Simulation summary

When the (01-11) facet of Rb2HfF6 [P-3m1, no. 164] (top layer 2 F, then F) is calculated with r²SCAN, the vertical relaxation of surface fluorine (negative towards the centre of the slab) is -0.07 Å. When RhPd3Cu2 [P4/mmm, no. 123] is calculated with r²SCAN, the g(EF) is 0.57 per eV per atom. When Pt (111) covered by LiGa (111) is calculated with r2SCAN+rVV10, the W_sep is 3.07 J/m², the shortest nearest-neighbor distance across the interface is 2.50 Å and the Φ(LiGa) − Φ(Pt) is -2.83 eV. When a Ga_{i} center in zinc blende GaP [F-43m, no. 216] is calculated with r2SCAN with HSE06 band edges, the number of unpaired electrons (q = +2) is 1 and the number of unpaired electrons (q = +1) is 0.00. When the (10-1) facet of ZnC4N2S4O8F12 [P2_1/c, no. 14] (top layer F (out of OF), then F (out of NF), C, F, O, SF, O, N (out of NF), CF, O (out of OF), F, O, S, Zn, S, O, F, OF, CF, NF, C, O, F, SF, O, O, SF, F, O, C, NF, CF, OF and F) is calculated with r2SCAN+rVV10, the calculated band gap at the surface is 6.40 eV. When Zr2BeAl3 [P6_3/mmc, no. 194] is calculated with r²SCAN, the logarithmically averaged phonon energy ħω_log is 24.2 meV and the r2SCAN-calculated λ × mean-squared phonon energy is 132 meV². We ran r²SCAN on CsCuCdS2 [Cmme] (on the lattice of CsCuCdSe2) and found that its lowest q = 0 optical phonon frequency ν_opt (minus sign if imaginary) is 13.24 cm⁻¹, its direction-averaged optical dielectric constant is 4.279 and its n_avg (long-wavelength limit, mean over directions) is 2.068. When CuTcO4 [P-1, no. 2] is calculated with r²SCAN, the formation energy is -1.26 eV/atom. When CaMnSi [P4/nmm, no. 129] is calculated with r2SCAN+SOC, the MAE is 0.12 meV per magnetic atom. When the (011) facet of LiCN [Pnma, no. 62] is calculated with band alignment in G0W0 (on r2SCAN's bands) (remark: about 0.3 eV more on a face of like energy), the G0W0 ionization potential of the most stable surface is 10.07 eV and the EA (G0W0, most stable surface) is 0.61 eV. We ran r²SCAN on Ca3La3Si4 [Amm2, no. 38] and found that its ε2^inter(3 eV) is 11 and its ε2^inter(5 eV) is 7.1. We ran HSE06+SOC on p-type conduction in SrTa2O3(PO4)2 [R-3m, no. 166] and found that its Seebeck coefficient S at T = 300 K and doping concentration 1e+18 cm⁻³ is 746 uV/K, its Seebeck coefficient S at T = 300 K and doping concentration 1e+19 cm⁻³ is 548 uV/K, its Seebeck coefficient S at T = 300 K and doping concentration 1e+20 cm⁻³ is 350 uV/K and its Seebeck coefficient S at T = 300 K and doping concentration 1e+21 cm⁻³ is 152 uV/K. We ran r2SCAN+rVV10 on Pnma YScO3(001) on Pm-3m KZnF3(110) and found that its W_sep is 2.22 J/m², its shortest nearest-neighbor distance across the interface is 1.93 Å and its interface dipole barrier is -0.344 eV. When YMg3Ir [P21/m] is calculated with r²SCAN (remark: metallic, and in good metals electrons carry most of the heat), the K/G is 3.33, the speed of sound (longitudinal) is 3.89 km/s, the S-wave velocity VS is 1.80 km/s, the mean sound velocity vm is 2.03 km/s, the Debye characteristic temperature is 216 K and the κ_min is 0.53 W/m·K. We ran HSE on TlTbSe2 [R-3m] and found that its intrinsic Seebeck coefficient along the c axis at 900 K is 890 uV/K. We ran r²SCAN on V6CoNi [Pm-3, no. 200] and found that its rigidity modulus is 110 GPa and its E is 283 GPa. When BaSrH2Se [Cmcm] is calculated with r²SCAN, the electric field gradient Vzz at Ba is 9.37 ×10²¹ V/m², the (Vxx − Vyy)/Vzz at the Ba site is 0.23, the magnitude of the Ba quadrupole coupling constant is 53.5 MHz, the highest-frequency Ba NQR line is 27.0 MHz, the electric field gradient Vzz at Sr is -2.41 ×10²¹ V/m² and the (Vxx − Vyy)/Vzz at the Sr site is 0.33. We ran r²SCAN on hexagonal Ga2S3 and found that its r²SCAN bandgap excluding SOC is 2.31 eV. Experiment gives Ga2S3 (monoclinic, Cc) a band gap of 3.05 eV (single crystal, 300 K, thermoreflectance). When C13H10O3S4 [P-1] is calculated with r2SCAN+rVV10, the energy above hull (E_hull) is 300 meV atom⁻¹, the E_coh is 4.88 eV/atom and the theoretical density is 1.62 g/cm^3. We ran r²SCAN on Ca2Mg(PO4)2·2H2O [P-1, no. 2] (at 300 K) and found that its cubic anharmonicity of the forces at classical thermal amplitudes as a percentage of the harmonic term is 16, its percentage share of four-phonon interactions in the scattering of heat-conducting phonons is 11 and its off-diagonal contribution to lattice thermal conductivity in percent is 10. We ran r²SCAN on Sn3Si7 [I-4m2] (-1.5% uniaxial strain along [110]) and found that its lowest q = 0 optical phonon frequency ν_opt (minus sign if imaginary) is 37.42 cm⁻¹. We ran SevenNet-l3i5+D3(BJ) (machine-learned potential) on Hf2ZrS4Se2 [P3m1] and found that its VRH shear modulus G is 25.77 GPa, its Hill Young's modulus EH is 64.40 GPa, its single-crystal elastic constant C11 is 119.9 GPa, its single-crystal elastic constant C12 is 32.84 GPa, its single-crystal elastic constant C13 is 16.27 GPa and its single-crystal elastic constant C33 is 51.99 GPa. When YZnInTe3 [Cmcm] is calculated with r2SCAN+rVV10, the volume per atom is 30.8 Å³ per atom. We ran r²SCAN on TiV2Ga2 [P4/mbm, no. 127] and found that its plasma frequency is 2.68 eV, its vF,rms is 3.00 ×10⁵ m/s, its ρ·λ is 21.0 ×10⁻¹⁶ Ω m², its ωp,min is 1.86 eV, its highest plasma frequency ωp in any direction is 3.83 eV and its best-axis ρλ is 10.6 ×10⁻¹⁶ Ω m².